Computed values

* NbTe4 (P4/mcc): r²SCAN+rVV10 transport spin polarisation Pt (negative for minority spin) 0.0 %, RMS Fermi velocity vF,rms 4.66 10⁵ m/s, smallest principal plasma frequency 1.90 eV, ρλ figure of merit 42.5 10⁻¹⁶ Ω m², resistivity × electron MFP, best axis 22.4 10⁻¹⁶ Ω m², ρλ along the worst axis 77.2 10⁻¹⁶ Ω m²
* LiZrTe2 (P-3m1): r2SCAN density 5.83 g cm⁻³, cohesive energy of the solid 4.07 eV atom⁻¹, D(EF) 0.50 per eV per atom
* rhombohedral Cl9Tl3W2 (#160): r²SCAN+rVV10 calculated smallest direct band-gap energy Eg,dir 1.31 eV
* monoclinic FeKMn2S4 (#13): r2SCAN atomic volume 25.8 Å^3/atom
* tetragonal AlGaSb2 (#115): PBEsol speed of sound (shear waves, polycrystal) 2.486 km s⁻¹, Debye temperature ΘD from the average sound velocity 268.4 K
* orthorhombic Al3B6Co8 (#65): a learned potential, quasi-harmonic to first order, on a structure that the potential relaxed and DFT didn't αL (directional avg., 300 K, ML potential) 8.9 ×10⁻⁶ K⁻¹, mean αL (ML potential, 300–1000 K) 10.4 ×10⁻⁶ K⁻¹, average Grüneisen parameter at 300 K from a machine-learning potential 1.64, (∂P/∂T)_V at 300 K from a machine-learned interatomic potential 5.77 MPa/K, αa(300 K) from a machine-learned interatomic potential 2.2 ×10⁻⁶ K⁻¹, coefficient of thermal expansion in the b direction at 300 K calculated with a machine learning interatomic potential 16.9 ×10⁻⁶ K⁻¹
* hexagonal BaGa2Rh3 (#191): isotropic Eliashberg theory in PBEsol isotropic Eliashberg Tc 0.4 K
* trigonal HfTe2 (#164), atomically thin sheet, 1 layer: LDA cleavage energy 0.30 J m⁻²
* hexagonal Al3Pd2Pr (#191): r2SCAN ΔHf -0.88 eV atom⁻¹
* orthorhombic B2V2Zr (#65): PBE density 6.03 g cm⁻³, decomposition energy (negative if stable) 164 meV atom⁻¹, cohesive energy of the solid 6.42 eV atom⁻¹, D(EF) 1.03 per eV per atom
* NpNiB4 (Pbam): PBEsol ΔHf -0.38 eV atom⁻¹
* tetragonal CaGe2Pd2 (#139): r2SCAN density of states N(E) averaged over approximately EF ± 0.2 eV 0.500 states/eV per atom
* hexagonal diamond Si (#194): GW (G₀W₀@PBE) calculated smallest valence-to-conduction band gap at the same k-point 1.650 eV; vs experiment: Si (phase not stated): smallest direct gap 3.4 eV (4.2 K, at the Γ point)
* monoclinic Mo3W (#10), +4.5% uniaxial strain along [100], other dimensions held: PET-OMat-S (machine-learned potential) strain energy 35.19 meV atom⁻¹, uniaxial stress (tension positive) 14.82 GPa
* monoclinic N2Na2O5 (#5): r²SCAN, of the electrons alone refraction index 1.496, linear birefringence 0.213
* WMoS2Te2 (Cm), sheet, 3 layers: r²SCAN+D3(BJ) cleavage energy 0.42 J m⁻²
* NaTlO2 (R-3m): HSE06 calculated smallest direct band-gap energy Eg,dir 1.95 eV
* trigonal BGaNP (#156), +1.2% biaxial strain in the (0001) plane: TPSS calculated smallest valence-to-conduction band gap at the same k-point 0.437 eV
* tetragonal Li2MnO4Si (#121): r²SCAN+U atomic volume 10.4 Å^3/atom; vs experiment: Li2MnO4Si (Pmn21): volume 10.52 Å³/atom (295 K, diffraction)
* rhombohedral BiTe2Tl (#166): PBEsol unit-cell edge length a 4.502 angstrom, c-axis lattice parameter 23.09 angstrom, density 8.220 g cm⁻³, mean nearest-neighbour (NN) spacing 3.189 angstrom; vs experiment: a = 4.509, c = 23.13 Å (F5_1), density 8.06 g/cm³
* HfNiSn (F-43m), on the lattice of HfPdSn: PBE hole effective mass (harmonic mean over directions) 0.526 mₑ, maximum site-projected spin moment 0.000 μ_B
* tetragonal Be2LaN2 (#140): r2SCAN density 5.17 g cm⁻³, cohesive energy of the solid 5.45 eV atom⁻¹, D(EF) 0.22 per eV per atom
* α′-Ag3In (Pm-3m), at 7.5 GPa: rev-vdW-DF2 (remark: doubtful) density of states N(E) averaged over approximately EF ± 0.2 eV 0.273 states/eV per atom
* monoclinic O4SiSn (#5), at 4 GPa: HSE06 calculated energy band gap 4.66 eV